DFT results

HSE06 gives LiTlHgTe₂ (I4̄m2) a calculated band gap Eg of 1.20 eV. r²SCAN+U+rVV10 gives Li₁₃Cr₅O₁₈ (Fddd) a calculated band gap Eg of 0.39 eV. HSE06@PBE predicts that stishovite (SiO₂) (P4₂/mnm) has a calculated band gap Eg of 7.53 eV. In the lab, it shows an optical gap of 8.75 eV (single crystal, 290 K, optical absorption threshold). HSE06 predicts that La₃MgAlS₇ (P6₃) has a calculated band gap Eg of 3.36 eV.